VReB2 (space group I41md) by PBE -> net magnetic moment 0.00 μB/atom
rhombohedral NdAl3(BO3)4 by HSE06 (remark: 4f levels left out) -> calculated least direct gap 7.23 eV
SrIn2Si2 (space group I4/mmm), on the lattice of SrAg2Si2 by PBE+D3(BJ) -> density of states within about 0.2 eV of the Fermi level 0.483 states/eV per atom
ZnAs2 (space group I4122) by r²SCAN+rVV10 -> net magnetic moment 0.00 μB/atom
Mg2NiPd (space group Fm-3m) by PBEsol -> formation energy -0.38 eV/atom
LiIn (space group Pm-3m) by PBEsol (remark: doubtful) -> mean Fermi velocity 12.37 10⁵ m/s
Al2TeO6 (space group P-31m) by HSE06 -> calculated band gap 3.60 eV
Hf2OSeS2 (space group Pmm2) by r²SCAN+rVV10 -> net magnetic moment 0.00 μB/atom
PbMgSi2Se6 (space group Fdd2) by r²SCAN+rVV10 -> density 4.68 g/cm³, energy above competing phases 77 meV/atom, cohesive energy 3.74 eV/atom
V4Pd2AlBi (space group Cm) by PBEsol -> formation energy -0.04 eV/atom
B2AsSb (space group P-4m2) by PBE0 -> calculated band gap 2.13 eV
BaPd3ZnSi4 (space group Cmcm) by r²SCAN+rVV10 -> formation energy -0.50 eV/atom
hcp La (space group P63/mmc) by r²SCAN -> Drude plasma energy (mean over directions) 4.891 eV, Drude plasma energy (in the basal plane) 4.606 eV, Drude plasma energy (along c) 5.416 eV, resistivity times mean free path, ρλ (mean over directions) 9.488 10⁻¹⁶ Ω m², resistivity times mean free path, ρλ (in the basal plane) 11.31 10⁻¹⁶ Ω m², resistivity times mean free path, ρλ (along c) 7.174 10⁻¹⁶ Ω m²
HfRe2 (space group P63/mmc) by r²SCAN -> formation energy -0.44 eV/atom
Li7Sn2 (space group Cmmm) by r²SCAN -> bulk modulus 29 GPa
Y2MgTe4 (space group Fd-3m), interstitial H by the study of a defect (r²SCAN+rVV10, against HSE06's band edges) -> defect's formation energy in mid-gap, under the growth that favours it 1.59 eV
huntite-type TbAl3(BO3)4 by Boltzmann equation in r²SCAN -> share of the lattice thermal conductivity that is tunnelling between modes in r2SCAN at 300 K 6 %, mean lattice thermal conductivity at 300 K by the Boltzmann equation in r2SCAN 10.14 W/(m K), ratio of the best direction's lattice thermal conductivity to the worst's at 300 K by the Boltzmann equation in r2SCAN 1.03, lattice thermal conductivity in its worst direction at 300 K by the Boltzmann equation in r2SCAN 10.05 W/(m K), mean width of the phonons, as a share of their frequency, in r2SCAN at 300 K 1.0 %
fcc Al by PBE -> volume 16.5 Å³/atom; vs lab value: volume 16.41 Å³/atom (diffraction)
Ag2PdBr6 (space group R-3) by HSEsol -> calculated least direct gap 1.48 eV, density 5.55 g/cm³, energy above competing phases -12 meV/atom
K2LiCoF6 (space group P-3m1) by r²SCAN+U -> density 3.23 g/cm³, energy above competing phases 47 meV/atom
Ca2LaAlO5 (space group P4mm) by r²SCAN -> density 4.73 g/cm³, energy above competing phases 58 meV/atom
NaFe2VS4 (space group Cm) by r²SCAN+rVV10 -> net magnetic moment 0.00 μB/atom
Si2CGe (space group P-4m2), (100) slab, 15.6 Å film by PBE (remark: doubtful: it includes the strain energy of another functional's geometry) -> surface energy 0.28 J/m2
RbPdAuCl4 (space group P2/c) by r²SCAN -> density 4.12 g/cm³, energy above competing phases 63 meV/atom, cohesive energy 2.92 eV/atom